Calculated properties

r2SCAN+rVV10 predicts that CsAuI4 [C2/c] has a Bader volume averaged over Cs sites of 39.0 Å^3, a Bader volume averaged over Au sites of 26.6 Å^3 and a Bader volume averaged over I sites of 47.3 Å^3.

DFT-r2SCAN gives Ni2CuSb [I4/mmm] a Ni 3d orbital occupancy per atom of 9.0, an occupied Ni 3d band center relative to the Fermi level of -1.99 eV, a Cu 3d orbital occupancy per atom of 9.8, an occupied Cu 3d band center relative to the Fermi level of -3.13 eV, a Sb 5s orbital occupancy per atom of 1.6 and an occupied Sb 5s band center relative to the Fermi level of -11.13 eV.

DFT-r2SCAN gives SrCuScSe2S [Cmcm] a G-modulus of 38.1 GPa, an E of 94.9 GPa, a lateral contraction ratio ν of 0.25, a ρ_calc of 4.95 g/cm³, a bulk modulus of elasticity of 62.3 GPa and a universal elastic anisotropy index of 0.25.

DFT-r2SCAN gives Hf3Ti2Al3 [R-3m] a bulk modulus B of 116 GPa.

r2SCAN+U gives BiCr2TiO8 [Cmmm] a Cr spin moment magnitude (with SOC) of 2.16 μB and a net spin moment μS from a spin-orbit calculation of 5.00 μB per formula unit.

DFT-HSE06 gives Rb2Hg3Te4 [Pbcn] a calculated minimum vertical gap between the valence and conduction bands of 1.87 eV and a calculated electronic band gap Eg with SOC included of 1.67 eV.

DFT-r2SCAN predicts that a (101) slab of YCoGe [Pnma] (outermost layer YGe, subsurface Y) has a local magnetic moment of the topmost Co atoms of 1.30 μB.

DFT-r2SCAN predicts that BaZn4Ge3 [P4/mmm] has a ΔHf of -0.26 eV/atom.

DFT (LDA) predicts that a (010) slab of MgCdSSe [Cm] (t_film = 6.3 Å) (remark: doubtful: it includes the strain energy of another functional's geometry) has a surface formation energy of 0.54 J m-2.

DFT-r2SCAN gives Y2HfIr2In3 [Amm2] a density of states at the Fermi level of 0.47 per eV per atom.

DFT-r2SCAN gives ScCoNiSi2 [I-4m2] an interband ε2 at 3 eV of 13 and an interband ε2 at 5 eV of 7.9.

DFT-r2SCAN gives M'-LuTaO4 (biaxial ε∥ = +1%, (100) plane) an a of 5.038 angstrom, a b of 5.477 angstrom, a lattice parameter c of 5.304 angstrom, a ρ_calc of 9.584 g/cm³, an average nearest-neighbor distance of 1.975 angstrom and a minimum first-shell distance around Lu of 2.247 angstrom. Experimentally, LuTaO4 (M'-type fergusonite, P2/a, P2/c) has a = 5.237, b = 5.424, c = 5.058 Å (ceramic, P2/a setting, powder XRD, on the paper's own axes). Experimentally, unstrained LuTaO4 (phase not stated) has a density of 9.75 g/cm³.

HSE06+D3 predicts that BaMgTe2 [I-42d] has a magnetic moment per atom of 0.00 μB per atom.

DFT-PBEsol gives Sc3Mn2Ag [P4/mmm] a minimum optical phonon frequency ω_min at the Γ point (imaginary modes negative) of 86.99 1/cm.

r2SCAN+D3(BJ)-ATM predicts that S substituting for N (site 2 of 2) in CaSiN2 [Pna21] (1 in 16) (remark: doubtful: it includes the strain energy of another functional's geometry) has a substitution energy of 2.86 eV.

r2SCAN+rVV10 gives Sc4BiSbTe2 [P2/m] a CIE L* of 66, an a* of 0.00, a CIELAB b* of -2 and a CIELAB chroma C* of 2.